First-principles data

When CaAlSi (P-6m2) is measured, the superconducting temperature is 6.5 K (by susceptibility, resistivity and heat capacity, on a single crystal).
Q: What does anisotropic Eliashberg theory in r2SCAN give for 1H-CaAlSi?
A: The anisotropic Eliashberg T_c (r2SCAN) is 5.5 K.